Values from experiment

SiSbPt (Pbca, Z = 8, diffraction) | measured | unit-cell volume 455.7 Å³
Ca5(AsO4)3F (svabite, P63/m, Z = 2, single crystal, natural crystal, V-bearing, As:V about 94:6, single-crystal X-ray diffraction) | measured | unit-cell volume 576 Å³
CaFe2P2 (I4/mmm, 10 atoms per cell, diffraction) | measured | unit-cell volume 148.4 Å³
CsDyZnSe3 (Cmcm, 24 atoms per cell, 153 K, diffraction) | measured | unit-cell volume 710.1 Å³
Na2Ti3Cl8 (R3m, hexagonal axes, 39 atoms per cell, diffraction) | measured | unit-cell volume 859.7 Å³
Mg2SiO4 (Pnma, Z = 4, 298 K, diffraction) | measured | unit-cell volume 289.2 Å³
H15C6SNF4 (P-1, 54 atoms per cell, 153 K, diffraction) | measured | unit-cell volume 475.9 Å³
CoAl2O4 (spinel, Fd-3m, 56 atoms per cell) | measured | unit-cell volume 523.6 Å³
LiFeH4C2ClO6 (Pca21, Z = 8, 173 K, diffraction) | measured | unit-cell volume 1328 Å³
Ca3SbN (Pm-3m, 5 atoms per cell, powder X-ray diffraction) | measured | unit-cell volume 114.4 Å³
C (rhombohedral graphite, R-3m, hexagonal axes, 6 atoms per cell) | measured | unit-cell volume 52.47 Å³
TiFe6Ge6 (Fe3Mn4Ge6 type, P6/mmm, 13 atoms per cell, polycrystal, X-ray diffraction) | measured | unit-cell volume 175.1 Å³
Nb2GeC (P63/mmc, 8 atoms per cell, 293 K, powder XRD) | measured | unit-cell volume 113.9 Å³
LaZn11 (I41/amd, Z = 4, single crystal, 295 K, powder XRD) | measured | unit-cell volume 787.4 Å³
C3H9O2NCl (P1, 32 atoms per cell, 100 K, diffraction) | measured | unit-cell volume 292.7 Å³
Ba3Ge2B6O16 (P-1, Z = 1, 293 K, diffraction) | measured | unit-cell volume 317.1 Å³